Simulation summary

Formula	Space group	Case	Functional	Remark	Result	measured
magnesium cyanamide	R-3m, no. 166	shear strain of +1.5% between the [11-20] and [1-100] directions	DFT (PBEsol)	-	E_strain 0.390 meV atom⁻¹; tangential stress 0.766 GPa	-
AlSb0.625As0.375/Al0.5Ga0.5As0.5625Sb0.4375 interface (substrate: InP(110))	-	-	HSE06 + spin-orbit coupling	-	conduction band offset ΔEc (positive if lower in AlSb0.625As0.375) 0.076 eV; valence band offset ΔEv (positive if lower in Al0.5Ga0.5As0.5625Sb0.4375) -0.010 eV; calculated energy gap of AlSb0.625As0.375 1.280 eV; calculated energy gap of Al0.5Ga0.5As0.5625Sb0.4375 1.346 eV	-
Y2Zr3W3N12	I41/acd	-	a learned potential, at 300 K with vibrations, on a structure that the potential relaxed and DFT didn't	-	finite-temperature volume V at room temperature (MLIP, vibrations included) 13.02 Å^3/atom	-
YGa2(11-20)/magnesium boron nitride (10-10)	-	-	r2SCAN+rVV10	-	shortest interfacial contact distance 1.97 Å; dipole potential step across the interface 1.54 eV	-
GaAs0.255P0.745	F-43m, no. 216	random-alloy phase	HSE06 hybrid DFT	-	calculated energy gap including spin-orbit interaction 2.11 eV; calculated minimum vertical gap between the valence and conduction bands 2.40 eV; calculated bandgap bowing coefficient b 0.20 eV	-
Ca3Ga2O6	I4/mmm, no. 139	conduction-band electrons	HSE06 + spin-orbit coupling	-	maximum PF/τ at room temperature 3.1 ×10¹⁰ W/(m K² s); maximum PF/τ at 600 K 9.0 ×10¹⁰ W/(m K² s); maximum PF/τ at 900 K 15 ×10¹⁰ W/(m K² s)	-
antimony telluride	P-3m1, no. 164	+1% axial strain in the [1-100] direction	CHGNet 0.3.0+D3(BJ) (machine-learned potential)	-	E_strain 0.072 meV atom⁻¹; axial stress under uniaxial loading (tensile positive) 0.089 GPa	-
Sn3Te4	C2/m	-	r2SCAN+rVV10	-	calculated band-gap energy 0.00 eV	-
CsK2LaCl6	R3, no. 146	-	r2SCAN+rVV10	-	closest La–Cl contact distance 2.80 Å; closest K–Cl contact distance 3.03 Å; closest Cs–Cl contact distance 3.35 Å	-
Ag6AsPS8	Pm, no. 6	in the unit cell of Ag6AsPSe8	HSE06 hybrid DFT	-	calculated smallest valence-to-conduction band gap at the same k-point 1.643 eV	-
Rb2PbP2S6	R-3m, no. 166	-	r2SCAN+rVV10	-	electron mass m* in the basal (ab) plane 0.26 m0; me* along c 0.095 m0	-
SrMg9Ga3(010) slab	C2/m, no. 12	outermost layer SrMgGa, subsurface 2 Mg and, on the other side, outermost layer 2 Mg, subsurface 2 Mg and 2 Ga	r2SCAN meta-GGA	-	average surface energy of the two slab faces 0.79 J m⁻²; mean direction-averaged surface stress (tensile positive) 1.0 N/m	-
InAlSe2	C2/c, no. 15	valence-band holes	r2SCAN + spin-orbit coupling	The undoped crystal's own electrons and holes change the coefficient by 10 μV/K or more up to 10¹⁸ per cm³ at 600 K and up to 10¹⁹ at 900 K, and the second set's often at heavier doping and lower temperature too. Those values, of which some even have their sign reversed, hang on the gap, and on giving electrons and holes the same relaxation time. r2SCAN usually makes a gap too narrow. HSE06 gives these bands a gap of 0.56 eV	maximum PF/τ at room temperature 5.9 ×10¹⁰ W/(m K² s); maximum PF/τ at 600 K 17 ×10¹⁰ W/(m K² s); maximum PF/τ at 900 K 32 ×10¹⁰ W/(m K² s)	-
P63/mmc CrSb(10-11) on Fm-3m TiN(100)	-	-	r2SCAN+rVV10	-	work of separation W_sep 2.05 J m⁻²; shortest interfacial contact distance 1.94 Å; contact potential 0.681 eV	-
CsCl-type calcium telluride	-	at 0.5 GPa	MS-B86bl	-	volume 30.5 Å^3/atom	CaTe (Fm-3m) at ambient pressure: volume = 31.93 Å³/atom (diffraction)
CaMgAg4Se8	I-4, no. 82	-	r2SCAN meta-GGA	-	volume 23.4 Å^3/atom	-
Sc4Mg3Fe	P4/mmm, no. 123	-	r2SCAN meta-GGA	-	theoretical density 2.95 g/cm3	-
Ga3AlSb4	Amm2, no. 38	-1.2% axial strain in the [001] direction	DFT (PBEsol)	-	min. optical phonon freq. at Γ (imag. as negative) 40.10 1/cm	-
Li8TaNb7O24	R3, no. 146	fluorine substitutional on oxygen, 9b (0.02, 0.67, 0.22)	r2SCAN with HSE06 band edges	further charges may be stable	zero-phonon line energy E_ZPL for capture of a hole by the defect with charge 0 4.24 eV; relaxation energy E_rel (hole capture, initial charge 0) 0.79 eV; avg. phonon energy (h⁺ capture at q = 0) 85 meV; lower limit of the Huang-Rhys parameter for hole capture at q = 0 9.2; classical hole capture barrier (q = 0) 3.77 eV; peak photon energy emitted if hole capture by the 0 charge state is radiative 3.45 eV	-
YMg3Cu	I4mm, no. 107	-	r2SCAN meta-GGA	-	Y 4d PDOS at EF (states/eV/Y atom) 1.44; Cu 3d PDOS at EF (states/eV/Cu atom) 0.096	-
CsV2S3	Cmcm, no. 63	-	r2SCAN meta-GGA	The state that began with all its spins parallel has lost its moments, and lies 57 meV per spin above this order in r2SCAN+rVV10, which is far less than parallel spins do in the model. So its spins don't follow the model, and none of these values can be relied on	asymptotic Curie temperature -501 K	-
Rb2PuI4Cl2	P-1, no. 2	-	r2SCAN+rVV10	-	closest Pu–Cl contact distance 2.58 Å; closest Pu–I contact distance 2.99 Å; closest Rb–Cl contact distance 3.36 Å	-
Ca2MnZrO6	P2_1/c, no. 14	-	r2SCAN+U	-	ΔE_hull 3 meV atom⁻¹; theoretical density 4.61 g/cm3	-
Sr3Pd4Si2	C2/m, no. 12	-	r2SCAN meta-GGA	-	C11 90.3 GPa; C12 51.2 GPa; C13 43.8 GPa; C22 127 GPa; C23 64.4 GPa; C33 98.9 GPa	-
RuPd2NiGe2	P-4m2, no. 115	-	MS2	doubtful: it includes the strain energy of another functional's geometry	ΔHf -0.34 eV per atom	-
BaLaN	P4/nmm	-	DFT (PBEsol)	doubtful: differences from other cells or methods may come from unequal k-meshes, smearings or other settings	min. optical phonon freq. at Γ (imag. as negative) 43.84 1/cm	-
AgBi2F8	C2/m	-	r2SCAN meta-GGA	-	magnitude of the Ag spin magnetic moment with spin-orbit coupling 0.48 μ_B	-
La2Pt3AgZn4	P-4m2, no. 115	-	r2SCAN meta-GGA	-	bare Drude plasma energy 4.26 eV; minimum unscreened ħω_p over polarizations 3.38 eV; first (lowest) plasmon energy 11.48 eV; Q_LSP (−ε′/ε″) at 633 nm 0.60; solar absorptance αs (opaque) 36 %; T_lum (film thickness 10 nm) 36 %	-
Sr2SiSe2S2	P2_1/m, no. 11	temp. 300 K	r2SCAN+rVV10	-	50% quantile of the κL-weighted phonon frequency distribution 34 1/cm; 90% quantile of the κL-weighted phonon frequency distribution 170 1/cm	-
LaGeO3Cl	C2/m	-	r2SCAN meta-GGA	-	lanthanum electric field gradient (Vzz) -13.2 ×10²¹ V/m²; La quadrupolar asymmetry parameter ηQ 0.35; La quadrupolar coupling magnitude 65.9 MHz; highest La NQR frequency 13.9 MHz; germanium electric field gradient (Vzz) 13.0 ×10²¹ V/m²; Ge quadrupolar asymmetry parameter ηQ 0.22	-
germanium/Cd0.6875Zn0.3125S interface (substrate: Ge(110))	-	-	HSE06 + spin-orbit coupling	-	valence band offset ΔEv (positive if lower in Cd0.6875Zn0.3125S) 1.964 eV; calculated energy gap of Ge 0.716 eV; calculated energy gap of Cd0.6875Zn0.3125S 2.363 eV	-
CaMnB4	P4/mmm, no. 123	-	r2SCAN+DMFT at 600 K with a fixed double counting	-	change in resistivity ρ on lowering the assumed scattering rate from Γ to Γ/10 39 %; DMFT power factor in the paramagnetic state at 600 K 0.9 μW/(cm K²); paramagnetic DMFT electronic thermal conductivity at 600 K 10.4 W m-1 K-1	-